Computed values

Task: estimate the r²SCAN+rVV10 result for Sr2Ni4SiGe3 [Amm2].
Answer: V/N 17.3 Å³/atom

In the lab, TlPO4 (Cmcm) shows a volume of 12.73 Å³/atom (diffraction).
Q: What does SG4 give for TlPO4 [I-4]?
A: The V/N is 17.8 Å³/atom.

Measurements on Ag4Bi2O5 (Pnna) find a volume of 16.22 Å³/atom (diffraction).
Q: What does DFT (r2SCAN) give for Ag4Bi2O5 [Pmm2]?
A: The V/N is 15.2 Å³/atom.

Q: What does DFT (r2SCAN) give for BiGaO3 [Pmc21]?
A: The V/N is 12.9 Å³/atom.